Computed values

We ran GGA-PBEsol on In₃Cu₃Pd₂ (P6̄2m) (remark: without LO-TO splitting) and found that its top zone-centre optical mode is 202 cm-1.

We ran MACE-MPA-0 (machine-learned potential) on PtNi2Cu5 (I4/mmm) (remark: without LO-TO splitting) and found that its top zone-centre optical mode is 245 cm-1.

When LiGaSe₂ (lithium gallium selenide) (P4̄m2) is calculated with GGA-PBEsol (remark: without LO-TO splitting), the top zone-centre optical mode is 379 cm-1.

When Pb₂SnCGe₂ (I4̄m2) is calculated with WC (remark: without LO-TO splitting), the top zone-centre optical mode is 403 cm-1.

Measurements on unstrained AgGaS2 (I-42d) find a highest zone-centre phonon of 368.3 cm⁻¹ (E(TO) mode). When chalcopyrite silver gallium sulfide (ε_biax = +1.5% in the (110) plane) is calculated with GGA-PBEsol (remark: without LO-TO splitting), the top zone-centre optical mode is 343 cm-1.

When Th₂As₂Se (P3̄m1) is calculated with SevenNet-0 (machine-learned potential) (remark: without LO-TO splitting), the top zone-centre optical mode is 141 cm-1.

When ZnSnO₃ (zinc metastannate) (Amm2) is calculated with LDA (remark: without LO-TO splitting), the top zone-centre optical mode is 733 cm-1.

We ran r²SCAN+rVV10 on Ag₂SrSiSe₃S (P1) (remark: without LO-TO splitting) and found that its top zone-centre optical mode is 498 cm-1.

We ran GGA-PBEsol on NiBa₃O₄ (R3̄c) (uniaxial strain ∥ [112̄0]: +1.2%) (remark: without LO-TO splitting) and found that its top zone-centre optical mode is 599 cm-1.

We ran rigid-ion Morse (force field) on Ruddlesden-Popper barium orthostannate ([001]–[100] shear strain: +3%) (remark: without LO-TO splitting) and found that its top zone-centre optical mode is 681 cm-1.

We ran r²SCAN on Ba2InPO6 (Fm-3m) (+0.75% biaxial strain in the (001) plane) (remark: without LO-TO splitting) and found that its top zone-centre optical mode is 733 cm-1.

We ran SevenNet-l3i5 (machine-learned potential) on CdBe₃S₂Se₂ (R3m) (remark: without LO-TO splitting) and found that its top zone-centre optical mode is 636 cm-1.

When VTaSi₂P₂ (P4mm) is calculated with r²SCAN (remark: without LO-TO splitting), the top zone-centre optical mode is 500 cm-1.

When Mo₂Nb₂CN₃ (Pm) is calculated with GGA-PBEsol (remark: without LO-TO splitting), the top zone-centre optical mode is 682 cm-1.

When Cs2SrZnBr6 (Fm-3m) is calculated with MACE-MPA-0 (machine-learned potential) (remark: without LO-TO splitting), the top zone-centre optical mode is 170 cm-1.

When GaAlIn₂Te₆ (P1) is calculated with PET-MAD-S 1.6 (machine-learned potential) (remark: without LO-TO splitting), the top zone-centre optical mode is 330 cm-1.